IrSe2 [C2/m] | r²SCAN | imaginary part of the interband dielectric function at 0.5 eV: 20 | imaginary part of the interband dielectric function at 0.75 eV: 16 | imaginary part of the interband dielectric function at 1 eV: 12 | imaginary part of the interband dielectric function at 1.25 eV: 14 | imaginary part of the interband dielectric function at 1.5 eV: 15 | imaginary part of the interband dielectric function at 2 eV: 12
ordered ZnS0.4Se0.2Te0.4 [Cm] | HSE | shortest bond length from Zn to its first coordination sphere: 2.341 angstrom | distance from Zn to its farthest first-shell neighbor: 2.659 angstrom
CoCs5O2Se [P4/mmm] | r²SCAN | volume: 37 Å³/atom
cesium barium uranium sulfide (CsBa2US5) [Immm] | r²SCAN+rVV10 | electron effective mass m*: 4.30 m_0
sodium niobium oxide (NaNbO3) [P4mm], sheared by +5.4% between the [001] and [110] axes | GGA-PBEsol | calculated smallest direct gap: 2.951 eV; vs experiment: unstrained NaNbO3 (Pbcm): smallest direct gap = 4.45 eV (295 K, spectroscopic ellipsometry)
Hf4NO [P2_1/c] | r²SCAN | shear modulus: 117 GPa | Young's modulus (Y): 291 GPa | ν: 0.24 | volumetric mass density: 13.5 g/cm3 | bulk modulus (K): 187 GPa | A^U: 0.12
Ru [P63/mmc] | r²SCAN | B_0: 336 GPa; vs experiment: Ru (hcp, P63/mmc): bulk modulus = 320.8 GPa
AsGe2La6Te3 [C2/m] | r²SCAN+rVV10 | 5d-projected local density of states at the Fermi level per eV per lanthanum atom: 0.35 | 4f-projected local density of states at the Fermi level per eV per lanthanum atom: 0.041 | 4s-projected local density of states at the Fermi level per eV per germanium atom: 0.001 | 4p-projected local density of states at the Fermi level per eV per germanium atom: 0.095 | 4s-projected local density of states at the Fermi level per eV per arsenic atom: 0.001 | 4p-projected local density of states at the Fermi level per eV per arsenic atom: 0.041
wurtzite-stannite Cu2MgSe4Si, Va_Cu, defect formation energy minimized over growth conditions | r²SCAN with HSE06 band edges | defect formation enthalpy with the Fermi energy at midgap: -0.02 eV
intermetallic TiPt8Zn2 [C2/m] | r²SCAN | reflectivity at 450 nm: 64 % | reflectivity at 550 nm: 63 % | reflectivity at 633 nm: 63 % | reflectivity at 650 nm: 63 %
thallium chloride (TlCl2) [I4_1/a] | r²SCAN+rVV10 | EFG V_zz (Cl): 20.3 ×10²¹ V/m² | quadrupole asymmetry parameter for chlorine: 0.10 | magnitude of the Cl quadrupole coupling constant: 40.1 MHz | highest pure quadrupole resonance frequency of chlorine: 20.1 MHz
Sc2FeIr9 [P4/mmm] | r²SCAN | largest local spin moment inside an integration sphere: 3.22 Bohr magnetons